ZnV₃O₈ (zinc vanadium oxide) (Iba2) | r2SCAN+U | hole mass (along c) 4.4 m_e
Ba3S4I2 (C2/c) | r2SCAN+rVV10 | net magnetic moment 0.00 μB/atom
Y-Pt-Au-Zn compound Y₃Pt₂AuZn₃ (P6̄2m) | DFT (r2SCAN) | unscreened plasma energy of free electrons 4.13 eV | least unscreened plasma energy over polarisations 3.32 eV | lowest plasmon 12.84 eV | plasmonic quality −ε1/ε2 at 633 nm 0.05 | sunlight absorbed by an opaque piece 38 % | daylight through a 10 nm film 27 %
CuGeAsTe (R3m) | r2SCAN+rVV10 | mean linear thermal expansion at 300 K in the full quasi-harmonic approximation by r2SCAN 8.1 10⁻⁶/K | share of the positive part of the expansion at 300 K that modes with a negative Grüneisen parameter cancel, by r2SCAN 15 % | highest thermal expansion in any direction at 300 K by r2SCAN 8.6 10⁻⁶/K | lowest thermal expansion in any direction at 300 K by r2SCAN 7.4 10⁻⁶/K | thermal expansion along the least expanding axis at 300 K by r2SCAN with dispersion forces 7.4 10⁻⁶/K
potassium monoferrite (KFeO₂) (Pbca) | r2SCANh | volume 15.4 Å³/atom; vs experiment: volume = 15.55 Å³/atom (diffraction)
CaMnN₃ (calcium manganese nitride) (Cmcm) | r2SCAN + spin-orbit coupling | orbital moments (spins along a, Mn) -0.014 μB
C₂₂H₁₄N₂O₂S (C2/c), +1.6% biaxial strain in the (100) plane, other dimensions held | HSE06+D3(BJ) (remark: doubtful) | mean electron effective mass 3.87 m_e
sodium hexafluorostannate(IV) (Na₂SnF₆) (P3̄1m) | r2SCAN+D3(BJ)-ATM | static dielectric constant 4.6
ZnCo₄O₈ (zinc cobalt oxide) (C2/m), at 300 K | r2SCAN+U | lattice thermal conductivity within one 100 nm grain (a) 11 W/(m K) | lattice thermal conductivity within one 100 nm grain (b) 12 W/(m K) | lattice thermal conductivity within one 100 nm grain (c) 4.6 W/(m K)
3R-Lu₂CCl₂, 2D sheet, 1 layer | PBEsol+D3(BJ) | mean electron effective mass 0.28 m_e
ruthenium tetraoxide (RuO₄) (C2/c), at 1.5 GPa | HSE06+D3 (remark: without LO-TO splitting) | highest zone-center phonon frequency 1040 cm-1
ScRuMoO₆ (scandium ruthenium molybdenum oxide) (P4̄2₁m) | PET-MAD, harmonic, on a structure that the potential relaxed and DFT didn't | lowest optical phonon at Γ (negative if imaginary) by a learned potential 102 cm⁻¹ | highest phonon at Γ without the LO shift by a learned potential 776 cm⁻¹ | lowest phonon among the waves that double the cell (negative if imaginary) by a learned potential 62 cm⁻¹ | most imaginary phonon (negative, or 0 if there is none) by a learned potential 0 cm⁻¹ | top of the phonon spectrum by a learned potential 776 cm⁻¹ | mean phonon frequency by a learned potential 370 cm⁻¹
C₁₄H₁₃NO₄ (Pc) | r2SCAN+rVV10 | electron mass (at 14° from the normal to the bc plane) 4.5 m_e | electron mass (at 14° from c) 16 m_e
F (R-3m), at 8 GPa | rVV10 (remark: doubtful: two programs disagree under rVV10) | mean electron effective mass 1.03 m_e
Ba-Sr compound BaSr₆ (P1̄) | DFT (r2SCAN) | field gradient Vzz (Ba) 2.69 ×10²¹ V/m² | field gradient's asymmetry (Ba) 0.47 | quadrupole coupling size (Ba) 15.4 MHz | highest NQR line (Ba) 7.95 MHz
Ba₂ScBiO₆ (barium scandium bismuth oxide) (Fm3̄m) | revM06 | calculated smallest direct gap 5.608 eV
Ba-Cu-Sn compound BaCu₂Sn (P6₃/mmc) | DFT (r2SCAN) | mean Bader charge (Ba) 1.21 e | mean Bader charge (Cu) -0.35 e | mean Bader charge (Sn) -0.52 e
Sc₂V₅Co₆Sn₂Sb₅(001) (I4̄m2) | DFT (r2SCAN) | surface energy 0.64 J/m2
Sr4PdCu3 (Pmm2) | DFT (r2SCAN) | states at the Fermi level per eV per atom of its element (Sr 4d) 0.48 | states at the Fermi level per eV per atom of its element (Pd 4d) 0.099 | states at the Fermi level per eV per atom of its element (Cu 3d) 0.053
MoIr₃/Si(110) contact | DFT (r2SCAN) | interface energy 0.60 J/m²
Dy-Ga-Sn compound DyGaSn (Cmcm) | DFT (r2SCAN) | formation energy -0.54 eV/atom
C₆H₁₃Cl₂NO (P1̄) | r2SCAN+rVV10 | elastic constant (C24) 0.2 GPa | elastic constant (C25) -1.3 GPa | elastic constant (C26) 1.6 GPa | elastic constant (C34) -2.9 GPa | elastic constant (C35) 0.5 GPa | elastic constant (C36) -0.9 GPa
Mg-Ni-Sn compound Mg₁₄NiSn (P6̄m2), neutral B interstitial defect (Bᵢ), 32-atom cell | rMS-RPBEl | density of states within about 0.4 eV of the Fermi level 0.377 states/eV per atom
LaPdTl (P-62m) | DFT (r2SCAN) (remark: metallic, and in good metals electrons carry most of the heat) | electronic thermal conductivity by Wiedemann Franz at 300 K 10 W/(m K) | bulk over shear modulus 3.15 | longitudinal sound speed 3.34 km/s | transverse sound speed 1.58 km/s | mean sound speed 1.77 km/s | Debye temperature 182 K | minimum lattice thermal conductivity 0.43 W/(m K)